According to r2SCAN meta-GGA, BaMnCr2O8 (barium manganese chromium oxide) (space group C2/m) has a density of 3.90 g/cm³ and a cohesive energy of 5.18 eV/atom.
According to SCAN, MgGeN2 (magnesium germanium nitride) (space group P3m1) has an energy of formation of -0.55 eV/atom.
According to HSE06 hybrid DFT, CsKLa2O4 (space group Pm) has a calculated band gap of 4.82 eV.
At the GFN1-xTB (tight binding) level, Pb4 Se3 Te1 (space group Pm-3m) shows a bulk modulus of 98 GPa.
According to DFT-LDA, Al3P2As (space group Imm2) has a lowest optical phonon at the zone centre (negative if imaginary) of 110.5 cm⁻¹.
According to r2SCAN+D4, HfSe3 (space group P21/m) has a holes' least distance to the next band, among the states near their edge of 0.00 eV, a hole mass in the lightest direction of 0.35 mₑ, a hole mass in the heaviest direction of 5.02 mₑ, a holes' distance to the next band at their edge of 0.27 eV and a mean electron mass within the layers of 0.28 mₑ. Experiment gives HfSe3 (P21/m) a hole mass of 1.17 m_e (along a, nano-ARPES).
According to DFT-LDA, NiAs-type nickel(II) telluride has a lowest optical phonon at the zone centre (negative if imaginary) of 104.9 cm⁻¹.
At the DFT (PBEsol) level, TiP-type zirconium monoarsenide (space group P63/mmc) ((0001)-plane biaxial strain: -1%) shows a volume of 19.6 Å³/atom. In experiments on unstrained ZrAs (P63/mmc), the volume is 20.16 Å³/atom (diffraction).
According to r2SCAN+rVV10, At6 Cr1 Mo1 (space group R3) has a volume of 37.8 Å³/atom.
At the r2SCAN+rVV10 level, CsLaS2 (cesium lanthanum sulfide) (space group R-3m) shows a density of 4.31 g/cm³, an energy above competing phases of -128 meV/atom and a cohesive energy of 4.97 eV/atom.
According to DFT (PBE), 8H-ZnS (space group P63mc) (+1.5% uniaxial strain along [0001]) has a static permittivity of 9.5. In experiments on unstrained ZnS (phase not stated), the static permittivity is 8.
At the r2SCAN meta-GGA level, the Ba-Rh compound BaRh (space group Cmcm) shows a density of 6.55 g/cm³, an energy above competing phases of 7 meV/atom, a cohesive energy of 3.94 eV/atom and a states at Fermi level of 0.63 per eV per atom.
At the r2SCAN meta-GGA level, BaAl3Si (barium aluminum silicide) (space group I4mm) shows an energy of formation of -0.28 eV/atom.
According to r2SCAN meta-GGA, NdAgAs2 (neodymium silver arsenide) (space group P4/nmm) (remark: 4f moments left out) has a net moment of 0.00 μB/atom.
According to DFT-LDA, ilmenite-type MgGeO3 (space group R-3) (at 12 GPa) has a volume of 9.0 Å³/atom. In the lab, MgGeO3 (R-3) at ambient pressure shows a volume of 9.67 Å³/atom (diffraction).
According to HSE06 hybrid DFT, C2 Fe1 O6 Rb1 (space group R-3m) has a net moment of 0.00 μB/atom.